First-principles data

ZnHg2PbTe4 (space group P-4m2) by PET-OMat-S (machine-learned potential) -> minimum optical phonon frequency ω_min at the Γ point (imaginary modes negative) 10.35 cm-1
Au2Si (space group Fm-3m) by DFT (r2SCAN) -> length of lattice vector a 5.988 angstrom
SnZnBa (space group P63/mmc) by DFT (r2SCAN) -> ε2 at 3 eV excluding the intraband (Drude) term 14, ε2 at 5 eV excluding the intraband (Drude) term 6.9
SiO2 (space group C222) by DFT (r2SCAN) -> B/G ratio 0.86, speed of longitudinal sound waves 5.24 km s⁻¹, S-wave velocity VS 3.53 km s⁻¹, average acoustic velocity 3.86 km s⁻¹, Debye temp. 443 K, glass limit of κ_lat 1.0 W m-1 K-1; vs lab value: SiO2 (C2/c): mean speed of sound 5.042 km/s (measured elastic constants); SiO2 (amorphous): transverse speed of sound 3.76 km/s; SiO2 (amorphous, fused quartz): longitudinal speed of sound 5968 m/s; SiO2 (low quartz, P3121): Debye temperature 574 K (from elastic constants, from averaged shear and compressional velocities)
CrEr2S4 (space group Pca21) by DFT (r2SCAN) -> effective mass of electrons 0.64 m_0
Ba3Lu2O6 (space group I4/mmm) by r2SCANh -> calculated minimum vertical gap between the valence and conduction bands 3.64 eV, calculated electronic band gap Eg with SOC included 3.55 eV, D_calc 7.22 g cm⁻³, ΔE vs. competing phases 20 meV atom⁻¹
Pt3FeNi4 (space group Pmm2) by MACE-MPA-0 (machine-learned potential) -> enthalpy of formation -0.1 eV atom⁻¹
Ni11Zn2O13(011) (space group Immm), terminated by a half layer of Zn, with O, Ni, O, Ni, O, Ni, O and Ni beneath, from the bulk band edges by r2SCAN+U -> E_vac − E_CBM 2.2 eV
CuCoSc (space group Imma) by DFT (r2SCAN) -> logarithmic volume derivative of the magnetic moment 1.64, bulk modulus 125 GPa
cubic double perovskite MgSr2TeO6 by DFT (r2SCAN) -> Vzz(Sr) 0.00 ×10²¹ V/m², Vzz(Mg) 0.00 ×10²¹ V/m², Vzz(Te) 0.00 ×10²¹ V/m², Vzz(O) 10.0 ×10²¹ V/m², ηQ(O) 0.00, absolute value of the nuclear quadrupole coupling constant of oxygen 6.19 MHz
C (space group Fd-3m), interstitial Mn (Mn_i) by r2SCAN with HSE06 band edges -> (0/+) donor level above the valence band 1.92 eV, (0/+) donor level below the conduction band 3.38 eV, (−/0) acceptor level above the valence band 3.50 eV, (−/0) acceptor level below the conduction band 1.81 eV, (2−/−) double acceptor level above the valence band 5.14 eV, (2−/−) double acceptor level below the conduction band 0.16 eV
Co5W(10-10) (space group P-62m), 11.3 Å thick film by DFT (PBEsol) -> specific surface energy 3.3 J m⁻²
Sr3PdPt6B2 (space group R-3m) by DFT (r2SCAN) -> shortest Pt–B bond length 2.18 angstrom, shortest Pd–Pt bond length 2.86 angstrom, shortest Sr–Pt bond length 3.17 angstrom, shortest Sr–Pd bond length 3.27 angstrom
ScGe2 (010) [Cmcm]/ZnS (100) [F-43m] by r2SCAN+rVV10 -> minimum atom–atom distance between film and substrate 2.65 angstrom, interface dipole barrier -1.04 eV
junction between InAs and Ga0.3125Al0.6875Sb on a (001) GaSb substrate by HSE06+SOC -> conduction band discontinuity ΔEc (positive if higher in Ga0.3125Al0.6875Sb) 1.400 eV, valence band discontinuity ΔEv (positive if higher in InAs) -0.327 eV, calculated band gap of InAs 0.263 eV, calculated band gap of Ga0.3125Al0.6875Sb 1.335 eV
PtRh3Ru2 (space group Cmcm) by DFT (r2SCAN) -> ħω_p (intraband, unscreened) 5.83 eV, minimum principal-axis bare plasma energy ħω_p,min 4.86 eV, first (lowest) plasmon energy 9.51 eV, localized surface plasmon resonance quality factor −ε1/ε2 at 633 nm 0.96, solar absorptance of an opaque sample 19 %, daylight transmittance of a 10 nm film 10 %